Simulation summary

cubic CaB₆ (calcium boride) (Pm3̄m, No. 221)
functional: DFT (PBE)
V/N: 10 Å3/atom
observed: volume 10.17 Å³/atom (diffraction)

tetragonal LuNi₂Ge₂ (I4/mmm, No. 139)
functional: DFT (PBEsol)
elastic modulus C33: 211.1 GPa
elastic modulus C44: 52.76 GPa
Poisson's ratio from the Hill-averaged bulk and shear moduli: 0.344
longitudinal acoustic velocity (polycrystalline average): 4.556 km/s
transverse acoustic velocity vT in polycrystalline form: 2.224 km/s
elastic-constant Debye temperature TD: 300.2 K

NiFe (P4/nmm), -1% biaxial strain in the (110) plane
functional: DFT (PBE)
length of lattice vector a: 2.503 angstrom
unit cell dimension c: 7.200 angstrom
calculated density: 8.435 g/cm³
average nearest-neighbour interatomic distance: 2.484 angstrom
longest Fe bond length in the first coordination shell: 2.609 angstrom
strain component in the direction normal to (110): 1.559 %
observed: unstrained NiFe (tetrataenite, P4/mmm): density 8.28 g/cm³

rhombohedral C (carbon) (R3̄m, No. 166), -1% biaxial strain parallel to (0001)
functional: rev-vdW-DF2
energy relative to the unstrained structure: 7.577 meV/atom
direction-averaged in-plane stress σip (positive for tension): -12.75 GPa

trigonal NaCo₃S₄ (P3̄m1, No. 164)
functional: r2SCAN meta-GGA
calculated density: 4.04 g/cm³
cohesive energy: 4.04 eV/atom

tetragonal BaAl₄ (I4/mmm, No. 139)
functional: DFT (PBEsol)
V/N: 23 Å3/atom

moschelite (HgI) (I4/mmm), +1.5% uniaxial strain along [100]
functional: r2SCAN+D3(BJ)
computed Eg: 1.7 eV
observed: HgI (I4/mmm): band gap 2.37 eV (at 300 K, by optical absorption, on a single crystal)

rhombohedral Hf₃Zr₃N (R3, No. 146)
functional: r2SCAN meta-GGA
enthalpy of formation: -0.6 eV/atom

hexagonal close-packed rhenium, -1.2% biaxial strain parallel to (0001)
functional: EAM (force field)
min. optical phonon freq. at Γ (imag. as negative): 123.4 cm⁻¹

cubic Mg₅Rh₈As₃ (Pm3̄m, No. 221)
functional: r2SCAN meta-GGA
computed Eg: 0.0 eV

cubic LiPtAl₂ (Fm3̄m, No. 225)
functional: PET-OMAD-S (machine-learned potential)
K0: 121 GPa

TiInN2 (P4/mmm), 1 + 1 superlattice
functional: r2SCAN meta-GGA
calculated density: 7.054 g/cm³
average nearest-neighbour interatomic distance: 2.214 angstrom
length of lattice vector a: 3.131 angstrom
unit cell dimension c: 4.580 angstrom
average distance from Ti to its 6 nearest neighbors: 2.239 angstrom
average distance from In to its 6 nearest neighbors: 2.239 angstrom

rhombohedral Lu₂Ni₆Zn₁₁ (R32, No. 155)
functional: r2SCAN meta-GGA
calculated density: 8.98 g/cm³
energy above the convex hull of competing phases: 29 meV/atom
cohesive energy: 3.08 eV/atom
electronic density of states at the Fermi level N(EF): 0.60 per eV per atom

B2 cobalt monoaluminide (Pm3̄m, No. 221)
functional: DFT (PBE)
magnetic moment per atom: 0.0 μB per atom

tetragonal CsHBr₂ (P4/mmm, No. 123)
functional: DFT (PBEsol)
V/N: 37 Å3/atom

TlLaSe2 (Fd-3m)
functional: r2SCAN+rVV10
calculated density: 6.60 g/cm³
energy above the convex hull of competing phases: 10 meV/atom
cohesive energy: 4.63 eV/atom

hexagonal HoCo₃B₂ (P6/mmm, No. 191)
functional: r2SCAN meta-GGA
calculated density: 9.48 g/cm³
energy above the convex hull of competing phases: 17 meV/atom
electronic density of states at the Fermi level N(EF): 0.32 per eV per atom

tetragonal MgAl₂ (I4₁/amd, No. 141)
functional: r2SCAN meta-GGA
magnetic moment per atom: 0.0 μB per atom

BaPtP (P213)
functional: r2SCAN meta-GGA
V/N: 24 Å3/atom

orthorhombic K₂P₄O₁₁ (Fdd2, No. 43)
functional: r2SCAN meta-GGA
enthalpy of formation: -2.3 eV/atom

trigonal SnGe₂Te₃ (P3m1, No. 156)
functional: rev-vdW-DF2
enthalpy of formation: -0.2 eV/atom

cubic Cs₂LiSbCl₆ (Fm3̄m, No. 225)
functional: r2SCAN+rVV10
calculated density: 3.57 g/cm³
energy above the convex hull of competing phases: -3 meV/atom
cohesive energy: 3.25 eV/atom

ScF3 (Pm-3m)
functional: r2SCAN meta-GGA
remark: doubtful
directionally averaged hole effective mass (harmonic mean): 3.726 m_0

B1 lanthanum monoselenide, S(Se) defect, on 1 of 16 sublattice sites
functional: DFT (PBE)
density of states within about 0.4 eV of the Fermi energy: 0.621 states/eV per atom